Calculated properties

Compound & Symmetry & System & Functional & Remark & Result & experimental value \\
\hline
WSeS (tungsten sulfoselenide) & P-3m1, #164 & sheet, 3 layers & PET-OMat-S+D3(BJ) (machine-learned potential) & - & cleavage energy 0.57 J m⁻² & - \\
Os$_2$HfGa & Fm-3m, #225 & - & DFT-r2SCAN & - & V/N 15.5 Å³/atom & - \\
sphalerite (zinc sulphide) & - & -1.5% uniaxial strain along [111] & Stillinger-Weber (force field) & - & energy relative to the unstrained structure 0.945 meV per atom; uniaxial stress (tension positive) -1.046 GPa & - \\
Be2Zn2P3 & I-4m2 & - & DFT-r2SCAN & - & V/N 16.2 Å³/atom & - \\
Mo$_3$TiN$_4$ & Pm-3m, #221 & - & DFT-PBEsol & - & minimum optical phonon frequency ω$_{min}$ at the Γ point (imaginary modes negative) -326.1 cm^-1 & - \\
Na$_3$Sm$_2$(BO$_3$)$_3$ & Amm2, #38 & - & DFT-r2SCAN & without LO-TO splitting & ω$_{max}$(Γ) 1332 cm^-1 & - \\
Al$_2$CrS$_4$ & I222, #23 & - & DFT-r2SCAN & - & formation energy from the elements -1.07 eV/atom & - \\
β′-CuZn & - & - & DFT-PBEsol & - & electronic density of states near the Fermi level (within about 0.2 eV) 0.244 states/eV per atom; average v$_F$ 13.49 10⁵ m/s; G$_{VRH}$ 38.07 GPa; isotropic Young's modulus in the Voigt–Reuss–Hill (VRH) scheme 104.7 GPa; elastic stiffness c11 148.0 GPa; elastic stiffness c12 136.2 GPa & shear modulus 36.9 GPa (298 K, Hill average of single-crystal elastic constants, ultrasonic), C11 129.1 GPa (bcc, single crystal, ordered), C12 109.7 GPa (experiment); CuZn (bcc): Young's modulus 98.067 GPa (polycrystal) \\
Tl$_4$SiS$_4$ & Cc, #9 & - & DFT-HSE06 & - & theoretical min. direct gap 2.68 eV & - \\
IrPSe & Pca2$_1$, #29 & start: HSE06 & G₀W₀@HSE06 & - & lowest direct HSE06+G0W0 bandgap 2.89 eV; excess of the smallest direct quasiparticle bandgap over the fundamental one in one-shot GW from HSE06 0.78 eV & - \\
ordered TiTa$_{0.5}$Nb$_{0.5}$O$_4$ & C222, #21 & - & DFT-PBE & - & formation energy from the elements -2.83 eV/atom & - \\
AgCuAl2 & P3m1 & - & DFT-r2SCAN & - & V/N 15.1 Å³/atom & - \\
SiB2O5 & R32 & - & r2SCAN+rVV10 & - & V/N 14.4 Å³/atom & - \\
UNi2Be3 & P6/mmm & - & DFT-r2SCAN & - & theoretical density 8.72 g/cm^3; signed distance to the hull of all other phases (positive above) 134 meV per atom; atomisation energy per atom 4.56 eV/atom; electronic density of states at the Fermi level N(E$_F$) 0.84 per eV per atom & - \\
alpha-B & R-3m & - & optB86b-vdW & - & theoretical band gap 1.46 eV & B (phase not stated): band gap 1.5 eV (approximate) \\
ThHfAsTe2 & Cmcm & - & DFT-r2SCAN & - & theoretical density 8.87 g/cm^3; signed distance to the hull of all other phases (positive above) 161 meV per atom; atomisation energy per atom 5.09 eV/atom; electronic density of states at the Fermi level N(E$_F$) 0.36 per eV per atom & - \\
Li$_2$TaN$_2$ & P-3m1, #164 & - & DFT-r2SCAN & - & theoretical density 7.98 g/cm^3; electronic density of states at the Fermi level N(E$_F$) 0.22 per eV per atom & - \\
B2 cobalt aluminide & - & +0.75% uniaxial strain along [110] & DFT-PBE & without LO-TO splitting & ω$_{max}$(Γ) 335 cm^-1 & - \\
AuAg$_2$In & P3m1, #156 & - & DFT-PBEsol & - & elastic stiffness c13 92.71 GPa; elastic stiffness c33 164.7 GPa; elastic stiffness c44 33.37 GPa; orientationally averaged unscreened plasma frequency 6.824 eV; unscreened plasma energy in the basal plane 6.549 eV; ω$_p$ ∥ c 7.344 eV & - \\
NaCaIrH$_6$ & F-43m, #216 & - & DFT-r2SCAN & - & magnetization M 0.00 μ_B/atom & - \\
CsNaS & P6$_3$/mmc, #194 & - & DFT-r2SCAN & - & magnetization M 0.00 μ_B/atom & - \\
Rh$_3$Te$_4$ & C2/m, #12 & - & DFT-r2SCAN & - & formation energy from the elements -0.43 eV/atom & - \\
CsCuCl$_3$ (cesium trichlorocuprate(II)) & R-3, #148 & - & r2SCAN+rVV10 & - & V/N 45.6 Å³/atom & CsCuCl3 (P6122): volume 26.94 Å³/atom (diffraction) \\
YAsTe & Pnma, #62 & - & r2SCAN+rVV10 & - & theoretical density 6.42 g/cm^3; signed distance to the hull of all other phases (positive above) -47 meV per atom; atomisation energy per atom 4.69 eV/atom & - \\
LiIrBe2 & Fm-3m & - & DFT-r2SCAN & - & theoretical density 8.81 g/cm^3; atomisation energy per atom 4.47 eV/atom; electronic density of states at the Fermi level N(E$_F$) 0.23 per eV per atom & - \\
ordered Hf$_{0.25}$Ti$_{0.25}$Zr$_{0.5}$O$_2$ & Fmm2, #42 & - & DFT-r2SCAN & - & lattice parameter along the a axis 7.117 Å; length of lattice vector b 7.120 Å; c-axis length 10.43 Å & - \\
Heusler ScNi$_2$Ga & - & - & DFT-PBE & - & shear elastic modulus 49 GPa; Young's modulus E 131 GPa & - \\
Sc$_6$RuTe$_2$ & P-62m, #189 & - & DFT-PBE & - & V/N 22.2 Å³/atom & - \\
ClOF & Cc, #9 & - & diffusion Monte Carlo on cohesion (with LDA's fixed nodes, against r2SCAN+rVV10) & - & DMC correction to the cohesive energy -0.29 eV/atom & - \\
Mg2NbNiB4 & R-3m & - & DFT-r2SCAN & - & magnetization M 0.00 μ_B/atom & - \\
cubic boron nitride & - & -3% biaxial strain in the (110) plane & GLLB-SC & - & directional harmonic mean hole mass ⟨1/m$_h$*⟩⁻¹ 0.592 m₀ & - \\
NaMo6Se2S6 & R-3 & no spin & DFT-r2SCAN & - & V/N 19.3 Å³/atom & - \\